DFT results

| Crystal | Symmetry | Case | Method | Remark | Result | experiment |
|---|---|---|---|---|---|---|
| AgAsO5V | C2/c, monoclinic | - | r2SCAN+U | - | average QTAIM charge of Ag 0.76 e; average QTAIM charge of V 2.26 e; average QTAIM charge of As 2.84 e; average QTAIM charge of O -1.17 e | - |
| Al2Sn2Y | Cmcm, orthorhombic | - | r2SCAN | - | Sn 5p PDOS per atom integrated over occupied states 2.6; occupied Sn 5p band centre relative to E_F -3.07 eV | - |
| Co7Ni3(100) slab | Amm2, orthorhombic | Co3Ni2 termination above Co4Ni and, on the other side, Co4Ni termination above Co3Ni2 | r2SCAN | - | mean E_surf 2.55 J/m2; directionally averaged mean tensile surface stress f 1.6 N/m | - |
| ScNi3Si2 | C2/m | - | r2SCAN | - | N(E_F) 0.50 per eV per atom | - |
| C20H16Cl4 | P-1, triclinic | - | r2SCAN+rVV10 | - | calculated E_gap 3.97 eV | - |
| Na2O7P2Zn | P42/mnm, tetragonal | - | r2SCAN | - | shortest P–O bond length 1.50 Å; shortest Zn–O bond length 1.93 Å; shortest Na–O bond length 2.37 Å | - |
| tetragonal SrC2 | I4/mmm | -0.5% biaxial strain in the (100) plane | PBEsol | - | atomic volume 18.4 Å3/atom | unstrained SrC2 (I4/mmm): volume 19.09 Å³/atom (diffraction) |
| LaAu3Al4 | P4/mmm | - | r2SCAN | - | ρλ figure of merit along the worst transport axis 26.2 ×10⁻¹⁶ Ω m² | - |
| BaHgSn | P63/mmc, hexagonal | - | r2SCAN | - | wavelength of the dip in R(λ) 480 nm; R at the reflectance dip 37 % | - |
| CeH2I3 | P-1 | - | r2SCAN+rVV10 | - | net spin moment 0.17 μB per atom | - |
| Ba2CeO6Re | C2/m, monoclinic | - | r2SCAN+U | - | enthalpy of formation -2.96 eV per atom | - |
| AcLaO3 | P3m1, trigonal | - | HSE06 | - | calculated E_gap 5.25 eV | - |
| IMnS | Pmmn, orthorhombic | - | r2SCAN+rVV10 | - | barrier height for layer gliding 3.84 meV Å⁻²; energy barrier for interlayer sliding at the more resistant gap if two exist 3.84 meV Å⁻² | - |
| Cu2Al2SiGeSe8 | C2 | - | PBEsol | - | directional harmonic mean hole mass ⟨1/m_h*⟩⁻¹ 0.389 m_e | - |
| CrS4Se2W2 | R3m, rhombohedral | - | PBEsol+U | signs depend on the cell's orientation | piezoelectric matrix element e31 (stress-charge form) 0.00 C/m2; piezoelectric matrix element e32 (stress-charge form) 0.00 C/m2; piezoelectric matrix element e33 (stress-charge form) 0.01 C/m2; piezoelectric matrix element e35 (stress-charge form) 0.00 C/m2 | - |
| antiferroelectric CNNa | Pmmn, orthorhombic | n-type conduction | HSE06 with spin–orbit coupling | - | peak thermoelectric power factor per relaxation time at 300 K 32 ×10¹⁰ W/(m K² s); peak thermoelectric power factor per relaxation time at 600 K 65 ×10¹⁰ W/(m K² s); peak thermoelectric power factor per relaxation time at 900 K 86 ×10¹⁰ W/(m K² s) | - |
| InGa3As4 | Pmm2 | +0.5% biaxial strain in the (010) plane | r2SCAN+D4 | - | calculated minimum vertical band gap 0.623 eV | In0.25Ga0.75As (alloy, F-43m): band gap 1.18 eV (film, strained on GaAs, optical measurement) |
| Co3Si5 | I4/m, tetragonal | - | r2SCAN+DMFT at 600 K with a fixed double counting, paramagnetic | - | DMFT-calculated electronic gap of the paramagnet 0.0 eV; ratio of the DMFT effective mass to the band mass 1.24; coefficient of the T-linear electronic heat capacity per formula unit in DMFT 8.2 mJ/(mol K²); largest DMFT instantaneous on-site magnetic moment (z component) 1.29 μ_B; largest persistent on-site moment along one axis in the paramagnetic DMFT solution 0.18 μ_B | - |
| P6/mmm ZrB2(0001) on P21/m V2O5(001) | - | - | r2SCAN+rVV10 | - | minimum atom–atom distance between film and substrate 2.05 Å; interfacial dipole energy -2.41 eV | - |
| Hf2SSe3 | P-3m1, trigonal | - | r2SCAN+rVV10 shifted to the HSE06 gap | - | calculated absorption onset energy minus bandgap 0.34 eV; direct optical absorption onset E_onset at 10 μm⁻¹ 2.29 eV; direct optical absorption coefficient α at λ = 589 nm 1.4 per μm; η_max of an ideal 0.5 μm thick solar cell (direct transitions only) 21.0 % | - |
| C6H12PN3S | R3m, rhombohedral | - | r2SCAN+rVV10 | - | N 2p PDOS per atom integrated over occupied states 3.3; mean energy of the filled nitrogen 2p states measured from the valence band edge -4.32 eV; S 3p PDOS per atom integrated over occupied states 4.7; mean energy of the filled sulfur 3p states measured from the valence band edge -1.81 eV | - |
| K2YF6 | P-62m | - | r2SCAN | - | magnetization 0.087 T; degree of spin polarisation at the Fermi energy -100 % | - |
| Al3AuLa | I4mm, tetragonal | - | r2SCAN | - | resistivity at 300 K with current parallel to a 14 micro-ohm cm; resistivity ρ_c at T = 300 K 16 micro-ohm cm | - |
| thortveitite-type As2Mg2O7 | - | - | r2SCAN | - | ⟨ε_∞⟩ 2.97 | - |